Computed values

| Crystal | Space group | System | Method | Calculated VBM–CBM gap [eV] | lab value |
|---|---|---|---|---|---|
| Pb2BrCl3 | Pmc21 | - | DD-RSH-CAM with spin-orbit coupling | 4.43 | - |
| BaCaZnP₂ | Cmc2₁, no. 36 | - | DFT-HSE06 | 1.22 | - |
| Zr₂COI₂ | P2/c, no. 13 | - | DFT-HSE06 | 2.12 | - |
| KCoF₄ | Cmc2₁, no. 36 | - | DFT-HSE06 | 4.21 | - |
| quartz (SiO₂) | P3₁21, no. 152 | +1% biaxial strain in the (0001) plane | DFT (LDA) | 5.65 | unstrained SiO2 (quartz, P3121): band gap 9.0 eV (approximate) |
| TlTaBr₆ | F4̄3m, no. 216 | - | DFT-HSE06 | 2.62 | - |
| K2Be2AsP | P-6m2 | (11-20) surface, 3.8 Å film | HSE06@PBE | 2.22 | - |
| CsB₃O₅ | P4₁, no. 76 | - | DD-r2SCANH with spin-orbit coupling | 8.83 | CsB3O5 (P212121): optical gap 7.42 eV (absorption edge) |
| 3C-SiC | F4̄3m, no. 216 | +2% uniaxial strain along [110], other dimensions held | GW (G0W0 from PBE) | 2.08 | unstrained SiC (3C, F-43m): band gap 2.3 eV (indirect) |
| ZrNCl | R3̄m, no. 166 | - | HSE06+D3 | 2.72 | band gap 3.0 eV |
| SrMgSi₃ | I4mm, no. 107 | - | DFT-PBEsol | 0.00 | - |
| cubic PbZrO₃ | - | - | DFT-r2SCAN | 2.84 | - |
| Ag₂Al₂SeS₃ | C2, no. 5 | - | HSE06@PBE | 2.86 | - |
| MgSiN2 | Pmc21 | - | DFT-r2SCAN | 3.89 | MgSiN2 (Pna21): band gap 5.6 eV (X-ray emission and absorption) |
| AlGa₃P₄ | P4̄3m, no. 215 | - | GW (G0W0 from PBE) | 2.06 | - |
| NaCrSe | P4/nmm, no. 129 | - | DFT-HSE06 | 0.25 | - |